PBEsol predicts that NbZrC2 (space group P4/mmm) ((1,1) superlattice) has a resistivity ρ at 300 K of 20 micro-ohm cm. Experiment gives Zr0.5Nb0.5C (alloy, Fm-3m) a resistivity of 68 μΩ cm (before irradiation).

r2SCAN gives Ru2AlSi (space group P4/mmm) (1 + 1 superlattice) a resistivity ρ at 300 K of 6 micro-ohm cm.

PBEsol gives Al (under biaxial strain of -1.5% in the (001) plane) (remark: doubtful: the k-mesh, or the interpolation on it, may be too coarse) a resistivity ρ at 300 K of 2 micro-ohm cm. In the lab, unstrained Al (Fm-3m) shows a resistivity of 2.7 μΩ cm.

r2SCAN predicts that CsRh2Sb2 (space group I4/mmm) has a resistivity ρ at 300 K of 28 micro-ohm cm.

r2SCAN gives hexagonal Ag2O a resistivity ρ at 300 K of 37 micro-ohm cm.

r2SCAN gives Cu a resistivity ρ at 300 K of 2 micro-ohm cm. Experimentally, Cu (Fm-3m) has a resistivity of 1.69 μΩ cm (fcc, 298 K).

PBEsol gives hexagonal MgB2 (-1.5% strain along the [11-20] axis, no transverse cell relaxation) a resistivity ρ at 300 K of 6 micro-ohm cm. In the lab, unstrained MgB2 (P6/mmm) shows a resistivity of 16 μΩ cm (single crystal, 270 K, approximate).

r2SCAN predicts that In2Au (space group Fm-3m) (under biaxial strain of -0.8% in the (001) plane) has a resistivity ρ at 300 K of 8 micro-ohm cm. Experiment gives unstrained In2Au (Fm-3m) a resistivity of 6.3 μΩ cm (273 K).

PBEsol predicts that Mo ([001]–[110] shear strain: +1.5%) has a resistivity ρ at 300 K of 5 micro-ohm cm. As measured, unstrained Mo (Im-3m) has a resistivity of 5.2 μΩ cm (293 K).

PBEsol gives NbHfC2 (space group R-3m) a resistivity ρ at 300 K of 18 micro-ohm cm.

r2SCAN predicts that BaMg2Ag2 (space group I4/mmm) has a resistivity ρ at 300 K of 14 micro-ohm cm.

PBEsol predicts that Au4YSi2 (space group Cmmm) has a resistivity ρ at 300 K of 18 micro-ohm cm.

PBEsol predicts that InTcSc2 (space group P4/mmm) has a resistivity ρ at 300 K of 25 micro-ohm cm.

PBEsol predicts that rock-salt ThC (space group Fm-3m) has a resistivity ρ at 300 K of 34 micro-ohm cm. In the lab, it shows a resistivity of 25 μΩ cm (298 K, 0.25% free carbon).

PBEsol predicts that Nb2AlC MAX phase (space group P63/mmc) (-4.5% biaxial strain in the (10-10) plane) has a resistivity ρ at 300 K of 14 micro-ohm cm. Experimentally, unstrained Nb2AlC (P63/mmc) has a resistivity of 39 μΩ cm (295 K).

r2SCAN gives β-AlLi (P = 10 GPa) a resistivity ρ at 300 K of 32 micro-ohm cm. Measurements on AlLi (Fd-3m) at ambient pressure find a resistivity of 27 μΩ cm (295 K).